Formula & Space group & Case & measured & Method & Remark & Result \\
\hline
C$_{16}$H$_{17}$NO$_{2}$S & P2$_{1}$, #4 & - & - & r²SCAN+rVV10 shifted to the HSE06 gap & - & static refractive index n(0) 1.74; high-frequency dielectric constant 3.02; refractive index at 589 nm 1.78; birefringence in the long-wavelength limit 0.217; birefringence value (Δn) at λ = 589 nm 0.245; Abbe value 27 \\
In$_{3}$Cu$_{2}$La$_{3}$ & C2/m, #12 & - & - & r2SCAN & - & interband ε$_{2}$ at 0.5 eV 59; interband ε$_{2}$ at 0.75 eV 42; interband ε$_{2}$ at 1 eV 34; interband ε$_{2}$ at 1.25 eV 30; interband ε$_{2}$ at 1.5 eV 29; interband ε$_{2}$ at 2 eV 21 \\
trititanium aluminide & Pm$\bar{3}$m, #221 & in the Ti$_{3}$In lattice & - & r2SCAN & doubtful & mean Fermi velocity ⟨v$_{F}$⟩ 1.631 10⁵ m/s \\
Ag$_{5}$GdBa$_{2}$Se$_{6}$ & C2/m, #12 & - & - & r²SCAN+rVV10 & - & calculated E$_{g}$ 1.43 eV \\
K3AcSb2O6 & P-3m1 & - & - & r2SCAN & - & electron eff. mass (ab plane) 0.73 m0; electron effective mass m$_{e}$* along the c direction 1.5 m0 \\
AlZrFe$_{2}$ & Pmma, #51 & - & - & r2SCAN & - & average Bader charge of Fe -0.77 e; average Bader charge of Zr 1.31 e; average Bader charge of Al 0.22 e \\
SnPt$_{4}$Sc$_{5}$ & P4/mmm, #123 & - & - & r2SCAN & - & abs. cross section per particle volume (small sphere in water, 400–700 nm) 26 μm²/μm³; abs. cross section per particle volume (small sphere in water, 700–1350 nm) 5.7 μm²/μm³ \\
Y$_{3}$Cu$_{2}$CmO$_{8}$ & P4mm, #99 & - & - & HSE06 & - & calculated E$_{g}$ (direct) 2.55 eV \\
Al$_{4}$NiSc$_{2}$Si$_{2}$ & I4/mmm, #139 & - & - & r2SCAN & - & bare Drude plasma energy 3.68 eV; lowest principal unscreened plasma frequency 1.89 eV; first (lowest) plasmon energy 16.47 eV; opaque-surface solar absorptance α$_{sol}$ 48 %; luminous transmittance of a 10 nm thick film 24 %; width of the hyperbolic region 0.22 eV \\
Re$_{4}$Si$_{7}$ & Cm, #8 & hole carriers & - & HSE06 + spin-orbit coupling & - & maximum S²σ/τ at 300 K for abs(S) ≥ 100 μV/K 6.2 ×10¹⁰ W/(m K² s) \\
Fe$_{3}$MnCa$_{4}$Si$_{10}$O$_{30}$ & P1, #1 & - & - & r²SCAN+U & - & heat of formation -2.90 eV atom⁻¹ \\
Bi$_{4}$O$_{9}$B$_{2}$ & P2$_{1}$/c, #14 & - & volume 13.55 Å³/atom (diffraction) & r2SCAN & - & V/N 13.7 Å3/atom \\